DFT results

When InBi in #129 (+2.4% biaxial strain in the (001) plane, other dimensions held) is calculated with DFT (r2SCAN) (remark: doubtful: it relaxed to a cell whose proportions differ from the given one's by over 8%), the lowest optical-branch frequency at the BZ center (negative for an imaginary mode) is 37.45 1/cm. We ran DFT (r2SCAN) on BaMg₄Si₂ in #65 and found that its n(Ba 5p) per atom summed over filled states is 6.0, its occupied Ba 5p band center relative to the Fermi level is -13.52 eV, its n(Si 3p) per atom summed over filled states is 4.0 and its occupied Si 3p band center relative to the Fermi level is -2.31 eV. We ran r2SCAN + SOC on electrons in SrIn in Fdd2 (remark: The undoped crystal's own electrons and holes change the coefficient by 10 μV/K or more up to 10²⁰ per cm³ at 300 K, up to 10²⁰ at 600 K and up to 10²¹ at 900 K, and the second set's often at heavier doping and lower temperature too. Those values hang on the overlap, and on giving electrons and holes the same relaxation time. r2SCAN can close a real gap. HSE06 gives these bands no gap) and found that its (S²σ/τ)_max at room temperature is 15 ×10¹⁰ W/(m K² s), its (S²σ/τ)_max at T = 600 K is 36 ×10¹⁰ W/(m K² s) and its (S²σ/τ)_max at T = 900 K is 43 ×10¹⁰ W/(m K² s). When VAs in P-6m2 is calculated with DFT (r2SCAN), the calculated VBM–CBM gap is 0.00 eV. As measured, VAs (Pnma) has a band gap of 0 eV (metallic, no gap). When Ir₂MnSi in #139 is calculated with DFT (r2SCAN), the heat of formation is -0.54 eV atom⁻¹. When ScGe2TaO6 in Amm2 is calculated with hybrid DFT (HSE06), the calculated direct band gap is 4.296 eV. When a (11-22)-oriented surface of ZrTi₂ in #191 is calculated with r2SCAN+rVV10, the workfunction is 3.88 eV. We ran a learned potential, quasi-harmonic to first order, on a structure that the potential relaxed and DFT didn't on ScAu2Al in Fm-3m and found that its linear thermal expansion coefficient αc at room temperature calculated with a machine learning interatomic potential is 15.8 ppm/K. When CdGaAlTe₄ in #82 is calculated with r2SCAN shifted to the HSE06 gap + SOC, the refractive index extrapolated to infinite wavelength is 2.82, the electronic dielectric constant is 7.93, the index of refraction n for 589 nm light is 3.24, the long-wavelength Δn is 0.009, the Δn(589 nm) is 0.066 and the energy at which direct absorption first reaches 1 per micrometre is 1.99 eV. We ran r2SCAN+DMFT at 600 K with a fixed double counting, paramagnetic on Mn₃Be in #139 (double counting: fixed, bands: r2scan, kelvin: 600) and found that its DMFT-calculated electronic gap of the paramagnet is 0.0 eV, its long-lived local magnetic moment (DMFT) is 1.79 μB and its maximum root-mean-square z component of the instantaneous local moment in DMFT is 2.61 μB. We ran DFT (r2SCAN) on SrNbF₆ in #166 and found that its Bader volume averaged over Sr sites is 17.9 Å³, its Bader volume averaged over Nb sites is 10.6 Å³ and its Bader volume averaged over F sites is 17.6 Å³. When Y6RuSe5 in C2/m is calculated with DFT (r2SCAN), the ρ is 5.75 g/cm³. When I4/mmm Ca₄Sb₂O(001) on a F-43m AlAs(110) substrate is calculated with r2SCAN+rVV10, the work of separation W_sep is 0.445 J m-2, the minimum distance across the interface d_min is 2.84 angstrom and the interface dipole is -0.835 eV. When RbMgMoF₆ in #74 is calculated with r2SCAN+U, the energy above the hull (EAH) is 0.0 meV/atom and the ρ is 3.64 g/cm³. When Ca₂PdSi in #11 is calculated with DFT (r2SCAN), the magnetic moment per atom is 0.00 μB per atom. We ran r2SCAN+rVV10 on Tl₂Hg₃S₄ in #15 (at 300 K) and found that its κph is 0.52 W/m·K, its isotopically pure κph is 0.52 W/m·K, its lattice thermal conductivity at a crystallite size of 100 nm is 0.45 W/m·K, its thermal diffusivity α (lattice only) is 0.33 mm²/s, its isochoric heat capacity Cv is 1.55 MJ/(m³ K) and its heat-capacity-weighted mean anharmonic linewidth relative to frequency (%) is 5.2. We ran hybrid DFT (HSE06) on a defect pair of substitutional lanthanum on the zirconium site and substitutional magnesium on the hafnium site in HfZrO₄ in #7 (an ordered alloy) (remark: shallow levels aren't counted) and found that its lowest stable q is -3 e. When CaYAg₂ in #123 is calculated with DFT (r2SCAN), the heat of formation is -0.30 eV atom⁻¹. We ran DFT (r2SCAN) on K₂CdPdO₄ in #10 and found that its electron effective mass mn* (density of states) is 6.5 m₀, its Nc at room temperature is 4.1e+20 cm^-3, its energy distance from the lowest conduction band to the next is 0.92 eV, its hole mass is 1.3 m₀, its hole DOS effective mass is 1.6 m₀ and its hole effective density of states (Nv) at room temperature is 5e+19 cm^-3. When Cu₃In in #221 is calculated with r2SCAN+rVV10, the atomic volume is 13.7 Å³/atom. We ran r2SCAN+rVV10 on CuAu-ordered InGaSb2 in P-4m2 and found that its modulus of hydrostatic compression is 49.9 GPa. We ran r2SCAN+rVV10 on CuInGeSe₄ in #82 and found that its Bader volume averaged over Cu sites is 15.3 Å³, its Bader volume averaged over In sites is 20.8 Å³, its Bader volume averaged over Ge sites is 16.0 Å³ and its Bader volume averaged over Se sites is 30.9 Å³. We ran DFT (r2SCAN) on Ti substituting for Zr in ZrPdAs in P31m (1 in 9) and found that its unit-cell parameter a is 6.709 angstrom, its unit-cell edge length c is 3.954 angstrom, its mean dopant-site bond length (CN = 11) is 2.918 angstrom and its ΔV/V (per-atom volumes) is -0.927 %. We ran DFT (r2SCAN) on Zn2GeO4 in P4122 (at 600 K) and found that its cubic anharmonic force as a percentage of the harmonic force at classical thermal displacements is 20, its % of heat-carrying phonon scattering from 4ph processes is 10 and its wave-like tunneling share of κL in percent is 15. When a (0001)-oriented surface of InSn₃ in #194 (10.9 Å film) is calculated with WC (remark: doubtful), the average DOS within approximately ±0.2 eV of the Fermi level is 0.482 states/eV per atom. When L12 Fe₃Al is calculated with DFT (r2SCAN), the imaginary part of the dielectric constant due to interband transitions at 3 eV is 14 and the imaginary part of the dielectric constant due to interband transitions at 5 eV is 5.6. When Cu₂Ag₃Au₃ in #71 is calculated with DFT (r2SCAN), the shear modulus μ is 30.7 GPa, the E-modulus is 85.5 GPa, the lateral contraction ratio ν is 0.39, the ρ is 13.6 g/cm³, the modulus of hydrostatic compression is 132 GPa and the Ranganathan–Ostoja-Starzewski anisotropy index is 1.9. When CaAu₂GeSe₂S₂ in #5 is calculated with r2SCAN+rVV10, the conduction-band effective mass is 0.32 m₀. When Na₄Hg₄TeSe₃ in #8 is calculated with DFT (PBEsol), the directionally averaged hole effective mass (harmonic mean) is 0.741 m₀, the highest zone-center phonon frequency of the computed cell is 223.3 1/cm and the enthalpy of mixing ΔH_mix from the C2/m end members NaHgSe and NaHgTe is 1.381 meV/atom. When CsCl-type CaTl in Pm-3m is calculated with DFT (r2SCAN), the n(Tl 6s) per atom summed over filled states is 1.7, the occupied Tl 6s band center relative to the Fermi level is -6.62 eV, the n(Tl 6p) per atom summed over filled states is 2.7 and the occupied Tl 6p band center relative to the Fermi level is -1.49 eV. We ran r2SCAN+rVV10 on As2Te6 in I213 (no spin) and found that its atomic volume is 38.4 Å³/atom. When Fe₇Ti₅O₁₈ in #1 is calculated with r2SCAN+U, the hole effective mass at 19° from the a axis is 7.5 m₀, the hole effective mass at 8° from [111] is 14 m₀ and the hole effective mass at 16° from [01−1] is 33 m₀.